Simulation summary

When Al on Si's site in Ag2HgSiSeS3 (Cm) is calculated with a hydrogen-like model (on r2SCAN's band mass) (remark: a hydrogen-like estimate), the defect's deepest level, from the nearer band edge is 0.07 eV and the dopant acceptor level above the valence-band top is 0.07 eV.
We ran r2SCAN on scheelite-type SrMoO4 (I41/a) (+1.5% biaxial strain in the (100) plane) and found that its energy relative to the unstrained cell is 2.170 meV/atom and its mean in-plane stress, positive in tension is 1.565 GPa.
When molybdenum mononitride (MoN) (P6_3/mmc, hexagonal) is calculated with r2SCAN+SOC, the volume is 10.0 Å³/atom. Measurements on MoN (P63mc) find a volume of 10.01 Å³/atom (diffraction).
When a vacancy on the germanium sublattice (VGe) in LiGeBO4 (I-4, tetragonal) (in the growth that favours it most) is calculated with r2SCAN with HSE06 band edges, the formation energy with Fermi level at valence band top (charge -2) is 13.29 eV, the formation energy with Fermi level at valence band top (charge -3) is 16.01 eV and the formation energy with Fermi level at valence band top (charge -4) is 20.75 eV.
We ran AMSET without the carriers' screening of phonons (r2SCAN's bands fitted to HSE06's, with spin-orbit coupling) on chalcopyrite MgSnP2 and found that its mobility of holes at 600 K by AMSET is 27 cm²/(V s), its peak power factor with holes at 600 K by AMSET is 26.8 μW/(cm K²), its Seebeck coefficient with 10¹⁹ holes per cm³ at 600 K by AMSET is 444 μV/K, its peak figure of merit with holes at 600 K for an assumed lattice is 0.83, its mobility of holes at 600 K by AMSET along the second-best axis is 26 cm²/(V s) and its rate at which polar phonons scatter holes in the pure crystal at 600 K is 80.6 per ps.
When InTe2 (Cmcm, orthorhombic) is calculated with HSE06+D3(BJ) (remark: doubtful), the density of states within about 0.2 eV of the Fermi level is 0.299 states/eV per atom.
When a vacancy on the phosphorus sublattice (VP) in 3C-gallium monophosphide is calculated with HSE06 (remark: v_P(-3) can rearrange into a lower defect; v_P can rearrange into a lower defect; a lower state of v_P(-3) may be missing), the transition level above valence band (-1/-3) is 2.08 eV and the transition level below conduction band (-1/-3) is 0.16 eV.
We ran TPSS on MgNbRh2 (Fm-3m, cubic) (remark: doubtful: it includes the strain energy of another functional's geometry) and found that its formation energy is -0.46 eV/atom.
We ran HSE06 on ordered Mg0.125Zn0.875S0.75Se0.25 (P3m1, trigonal) (on the lattice of CdZn7S6Se2) and found that its theoretical band gap is 2.66 eV.
When Cs2Pb3Br8 (C2/m) is calculated with r2SCAN+rVV10, the energy above hull is 65 meV/atom, the cohesive energy is 3.08 eV/atom, the density is 4.53 g/cm³ and the formation energy with spin-orbit coupling is -1.270 eV/atom.
We ran r2SCAN on a randomly mixed alloy of ZrxMn1−xO2 (x = 0.625) (P2_1/c, monoclinic) (remark: The cell didn't keep the structure that is given, since its atoms lie 0.29 Å (rms) from their sites, so its values are those of a distorted form) and found that its density is 5.57 g/cm³.
We ran PBEsol on BaCdO2 (P3_121, trigonal) and found that its electron effective mass is 0.41 m_e.